layered perovskite TiLaNaO₄, (100)-oriented surface, film thickness 5.6 Å by HSE06 -> surface IP 5.27 eV
Au₉Pt₄Sc₁₁ (space group Cmmm) by r2SCAN -> E_f -0.98 eV per atom
CoRa₃N₃ (space group P6₃/m) by r2SCAN (remark: One compound that might be among its lowest competing phases, RaCoN (structure by analogy, space group Pnma, with 60 atoms in its primitive cell), went uncalculated, so the energy above the hull may be too low) -> E_hull 0.0 meV/atom
CeFr₂F₆ (space group P3̄m1) by r2SCAN+U -> 5d-projected electron count per Ce site in the occupied bands 1.2, occupied Ce 5d band center relative to the valence band maximum -1.73 eV, 4f-projected electron count per Ce site in the occupied bands 0.8, occupied Ce 4f band center relative to the valence band maximum -0.64 eV, 2p-projected electron count per F site in the occupied bands 5.5, occupied F 2p band center relative to the valence band maximum -0.83 eV
GaNi₆As (space group P4/mmm) by r2SCAN -> absolute value of the nuclear quadrupole coupling constant of arsenic 7.28 MHz, highest nuclear quadrupole resonance frequency of arsenic 3.64 MHz
C12H30N8O6Pt (space group P-1) by r2SCAN+rVV10 -> computed lowest direct bandgap 2.79 eV, computed energy gap including spin-orbit interaction 2.60 eV
HgGd₂O₄ (space group P3̄m1) by HSE06 -> computed band gap E_g 3.68 eV
Sn₃Pt₁₂Ti (space group P4/mmm) by r2SCAN -> electronic DOS at the Fermi energy 0.30 per eV per atom
rutile FeF₂ (space group P4₂/mnm) by r2SCAN+U and HSE06 -> maximum polar-mode LO frequency ω_LO 540 1/cm
PdV₆As (space group Pm3̄) by r2SCAN -> logarithmic volume derivative of the magnetic moment 1.57, inverse volume compressibility 202 GPa
V₂Sr₃H₂O₅ (space group Immm), (001)-oriented surface, terminated by O over Sr, from the bulk band edges by r2SCAN -> surface IP 1.94 eV
In₃RbO₅ (space group Pnma) by r2SCAN, on the structure from r2SCANh, of the electrons alone, at long wavelengths -> refractive index n (r2SCAN) 1.939, r2SCAN birefringence 0.127
AlPrGe (space group I4₁md) by r2SCAN -> shear modulus G 57.4 GPa, elastic modulus 139 GPa, transverse contraction ratio 0.21, ρ 5.87 g/cm3, inverse volume compressibility 79.9 GPa, universal anisotropy index A^U 0.21; vs experiment: bulk modulus 81.4 GPa (synchrotron powder XRD in a diamond anvil cell)
Pa₂FeNiO₈ (space group I4̄) by r2SCAN+U shifted to the HSE06 gap -> long-wavelength refractive index 2.39, electronic part of the relative permittivity (ε_el) 5.69, n at 589 nm 2.55, Δn(λ → ∞) 0.041, optical anisotropy Δn (589 nm) 0.075, E_onset (direct absorption, α = 1/μm) 2.67 eV
PrNHCl (space group P6₃mc) by r2SCAN (remark: 4f levels left out) -> computed band gap E_g 4.05 eV
CdKAs (space group P4/nmm) by r2SCAN+rVV10 shifted to the HSE06 gap -> RI at 589 nm (polarization ⊥ c) 3.44, real part of the refractive index for E ∥ c at 589 nm 3.33
CaAuCd3 (space group I4mm) by r2SCAN -> lowest zone-center optical phonon frequency (negative if imaginary) 59.80 1/cm
InPdRuMg (space group F4̄3m), under biaxial strain of -2.4% in the (111) plane by HSE06 -> lowest zone-center optical phonon frequency (negative if imaginary) 165.2 1/cm
Fe₂CaSi₂ (space group I4/mmm) by r2SCAN -> imaginary dielectric function ε_2 (interband only) at 3 eV 13, imaginary dielectric function ε_2 (interband only) at 5 eV 7.2
tetragonal spinel TiMn₂O₄ by r2SCAN+U and HSE06 -> maximum longitudinal piezoelectric modulus e 0.00 C m⁻², maximum longitudinal piezoelectric strain coefficient 0.0 pC/N, largest shear piezoelectric modulus d 0.2 pC/N, abs(d_h) 0.0 pC/N, largest longitudinal piezoelectric voltage constant 0.0 mV m/N, maximum thickness-mode electromechanical coupling coefficient k_t² 0.0 %
PtV₆Sb (space group Pm3̄), Mössbauer signal from 121Sb nuclei by r2SCAN -> Sb isomer shift δ (vs. InSb) 3.29 mm/s, electric quadrupole interaction parameter eQV_zz for antimony -0.42 mm/s, main component V_zz of the EFG tensor at Sb 0.96 ×10²¹ V/m², asymmetry parameter η of the Sb EFG tensor 0.08
CuMgSi (space group C2/m) by r2SCAN -> Re ε_r at 633 nm wavelength 1.9, imaginary part of the dielectric constant at a wavelength of 633 nm 21
Cmcm SnSe(111) on R-3m BaGeF6(01-12) by r2SCAN+rVV10 with HSE06 band edges -> valence band discontinuity ΔE_v (positive if higher in the film) 5.84 eV, conduction band discontinuity ΔE_c (positive if higher in the film) -2.22 eV
alpha-Si₃N₄, substitutional titanium on the silicon site (Ti_Si), Wyckoff 6c, x = 0.08, y = 0.51, z = 0, in the chemical potential limit that most favors the defect by r2SCAN with HSE06 band edges -> formation energy at the VBM for charge state 0 1.32 eV, formation energy at the VBM for charge state -1 5.49 eV, formation energy at the VBM for charge state -2 11.11 eV
Pd₄Ca₂As₃ (space group I4̄m2) by r2SCAN -> K_0 98 GPa
ErBr₃ (space group C2/m) by r2SCAN+rVV10 -> electron effective mass along b 0.72 mₑ, m_e* at 9° from [101] 0.91 mₑ, m_e* at 11° from [101̄] 1.8 mₑ
C₄₂H₃₀N₂O₂ (space group P1̄) by r2SCAN+rVV10 -> electron effective mass m* 4.60 mₑ
In₃PtLi₃O₈ (space group R3̄m) by r2SCAN -> average volume per atom 11.4 Å^3/atom
Zn₃CuLa₂ (space group Pmm2) by r2SCAN -> computed band gap E_g 0.00 eV
GaAgBa₂ (space group P2₁/m) by r2SCAN -> Re ε_r at 633 nm wavelength -3.7, imaginary part of the dielectric constant at a wavelength of 633 nm 14
Ga₂PdCa₅ (space group I4/mcm) by r2SCAN -> electronic DOS at the Fermi energy 0.65 per eV per atom
HfSn2O6 (space group P-31m), +1.2% uniaxial strain along [0001] by HSE06 -> average volume per atom 12.1 Å^3/atom